Calculated properties

lithium peroxide (Immm) by HSE06 → volume per atom 8.5 Å³ per atom; vs measured: LiO (P63/mmc): volume 8.47 Å³/atom (diffraction)
Hf-V-Pt compound Hf₂VPt (P4/mmm) by r2SCAN → DOS(E_F) (with SOC) 0.68 per eV per atom, E_coh (SOC) 6.06 eV per atom
CuYCaSe₂S (Cmcm) by r2SCAN with spin–orbit coupling → n_i at 600 K 2.2e+14 per cm³, n_i at 900 K 3.3e+16 per cm³
NiSb3 (Im-3) by r2SCAN → shear modulus 38.6 GPa, Young's modulus 99.7 GPa, lateral contraction ratio ν 0.29, mass per unit volume 7.26 g/cc, bulk modulus 79.6 GPa, A^U 0.35
amorphous Y₄₀O₆₀ (at.%), H replacing O, mean over sites by r2SCAN (remark: the same calculation in HSE06 failed its lab check; a learned potential made the glass) → (+/0) level relative to the valence band maximum 3.73 eV, (0/−) level relative to the valence band maximum 3.86 eV
barium silver sulfide BaAg₂S₂ (P3̄m1), vacancy on the Ag sublattice, in the growth that favours it most by r2SCAN with HSE06 band edges → charge-state 0 formation energy (E_F at the VB maximum) 1.20 eV, charge-state -1 formation energy (E_F at the VB maximum) 1.25 eV
manganese germanium diphosphide chalcopyrite by BEEF-vdW → spin contribution to the Mn magnetic moment 3.71 μ_B
lanthanum rhodium arsenide LaRhAs (I4₁md) by r2SCAN → electron-phonon coupling strength 0.60, partial λ of the lowest three phonon branches relative to λ_tot 30 %, T_c 1.9 K, T_c (anisotropic) 1.9 K, superconducting transition temperature from the McMillan formula 2.1 K, Allen–Dynes T_c 2.2 K